Simulation summary

When C6 N4 [P2$_{1}$/c] is calculated with r²SCAN+D3(BJ) (remark: doubtful), the lattice constant b is 6.032 Å. Experimentally, it has b = 6.214 Å (295 K, diffraction, on the paper's own axes).
When AgHgSbSe2 [P21/m] is calculated with GGA-PBEsol, the lattice constant b is 5.547 Å, the density is 7.143 g/cm^3, the average nearest-neighbor distance is 2.665 Å and the β angle of the conventional unit cell is 108.9 degrees.
We ran r2SCAN meta-GGA on Bi1 P1 [C2/m] (0.5 GPa) and found that its lattice constant b is 3.261 Å, its unit cell dimension c is 6.461 Å, its density is 6.777 g/cm^3, its average nearest-neighbor distance is 2.444 Å and its Bi-site bond distance averaged over the first neighbor shell is 2.681 Å.